HSE06 with spin-orbit coupling predicts that ZnBe2Te3 (Cc) has a band gap by HSE06 with spin-orbit coupling of 2.46 eV.
r2SCAN+D3(BJ)-ATM gives SnH4 (C2/c) a volume of 15.2 Å³/atom.
r2SCAN+rVV10 predicts that K2Cu2ZrTe4 (Fmm2) has a density of 5.15 g/cm³, an energy above competing phases of 98 meV/atom and a cohesive energy of 3.67 eV/atom.
r2SCAN gives CaRh3ZnGa (P-6m2) (remark: metallic, and in good metals electrons carry most of the heat) a bulk over shear modulus of 2.65, a longitudinal sound speed of 5.08 km/s, a transverse sound speed of 2.55 km/s, a mean sound speed of 2.86 km/s, a Debye temperature of 331 K and a minimum lattice thermal conductivity of 0.86 W/(m K).
r2SCAN+rVV10 gives K2PtS15 (Cc) a theoretical least direct gap of 2.04 eV and a theoretical band gap with spin-orbit coupling of 1.99 eV.
r2SCAN predicts that VPdAu6 (P4/mmm) has a net moment of 0.00 μB/atom.
r2SCAN with HSE06 band edges gives antisite Ti on the Cu sublattice in Cu2TiSe3 (C2/m) (Wyckoff site 4i, x = 0.04, y = 0, z = 0.16) (remark: further charges may be stable) a zero phonon line (electron capture at charge +2) of 0.61 eV, a relaxation energy (electron capture at charge +2) of 0.12 eV, a mean phonon energy (electron capture at charge +2) of 21 meV, a lower bound on the Huang Rhys factor (electron capture at charge +2) of 5.8, a classical barrier to nonradiative capture (electron capture at charge +2) of 0.48 eV and an emission peak if radiative (electron capture at charge +2) of 0.49 eV.
r2SCAN predicts that YMgScZrO6 (R3) has a shear modulus of 78 GPa and a Young's modulus of 200 GPa.
r2SCAN gives Hf5Ge3 on Ge(111) an interface energy of 0.939 J/m².
r2SCAN+U+rVV10 gives NaNiAsO4 (R-3) a net moment of 0.00 μB/atom.
r2SCAN+rVV10 predicts that CaMnTe2 (P-3m1) has an elastic constant (C11) of 81.5 GPa, an elastic constant (C12) of 32.6 GPa, an elastic constant (C13) of 27.6 GPa, an elastic constant (C33) of 97.4 GPa, an elastic constant (C44) of 30.3 GPa and an elastic constant (C14) of -8.4 GPa.
r2SCAN predicts that CaLaPtGa (Amm2) has a unscreened plasma energy of free electrons of 3.30 eV, a least unscreened plasma energy over polarisations of 2.72 eV, a lowest plasmon of 12.31 eV, a plasmonic quality −ε1/ε2 at 633 nm of 0.63, a sunlight absorbed by an opaque piece of 40 % and a daylight through a 10 nm film of 41 %.
r2SCAN gives SrLa2Ru (P-3m1) (remark: metallic, and in good metals electrons carry most of the heat) a bulk over shear modulus of 2.24, a longitudinal sound speed of 2.69 km/s, a transverse sound speed of 1.42 km/s, a mean sound speed of 1.59 km/s, a Debye temperature of 141 K and a minimum lattice thermal conductivity of 0.27 W/(m K).
r2SCAN gives SrPdAlSi2 (I-4m2) a width of hyperbolic range of 0.00 eV and a mean interband ε2 from 800 to 2500 nm of 13.
G0W0 with spin-orbit coupling predicts that BaTa2MoO6 (P-62m) has a theoretical band gap of 2.37 eV.
MEAM (force field) predicts that L12 CrNi3 has a bulk modulus of 189 GPa.
HSE12s gives AuCu3 (Pmm2) (in the AuAg3 lattice) a density of states within about 0.2 eV of the Fermi level of 0.232 states/eV per atom and a mean Fermi velocity of 12.21 10⁵ m/s.
PBEsol predicts that Mg2Zr5ScRu4 (I4/mmm) has a theoretical band gap of 0.00 eV.
r2SCAN gives Ta41Sb8Se8 (C2) a density of 12.91 g/cm³, a cohesive energy of 6.68 eV/atom and a states at Fermi level of 0.603 per eV per atom.
HSE06 gives Zn3WN4 (Pmn21) a theoretical band gap of 3.83 eV. In the lab, it shows a band gap of 4.0 eV (powder, diffuse reflectance).
r2SCAN predicts that YRh2 (Fd-3m) has a plasma energy of 3.7 eV, a root mean square Fermi speed of 0.45 ×10⁶ m/s, a coupling weighted logarithmic mean phonon energy of 14 meV, a coupling weighted root mean square phonon energy of 16 meV, a lambda times mean square phonon energy of 77 meV² and a phonon energy below which half of lambda lies of 16 meV.
r2SCAN+SOC predicts that Cs3PaSe4 (Cmmm) has a valence spin splitting of 0.00 meV, a valence spin splitting coefficient α of 0.00 eV Å, a conduction spin splitting of 0.00 meV and a conduction spin splitting coefficient α of 0.00 eV Å.
r2SCAN predicts that Y4Pd3Al16 (P4/mmm) has a colour CIELAB (L*) of 80, a colour CIELAB (a*) of 0.00, a colour CIELAB (b*) of -1 and a colour CIELAB (C*) of 1.
r2SCAN+rVV10 with HSE06 band edges predicts that a C-on-P substitution in Cd2Sn2SbP3 (C2) (Wyckoff site 2b, x = 0, y = 0.77, z = 0.5) has a transition level above valence band (0/-1) of 0.03 eV and a transition level below conduction band (0/-1) of 0.78 eV.